Thallium's ionization potential is 589 kJ/mol.

The measured ionization potential of lead is 716 kJ/mol.

In the gas phase, gallium has an ionization potential of 579 kJ/mol as a free atom.

The ionization potential of the mercury atom is 1007 kJ/mol.

The element polonium has an ionization potential of 812 kJ/mol.

The ionization potential of xenon is 1170 kJ/mol.

No's ionization potential is 639 kJ/mol.

The measured ionization potential of helium is 2372 kJ/mol.

The ionization potential of scandium is 633 kJ/mol.

For titanium, the ionization potential is 659 kJ/mol.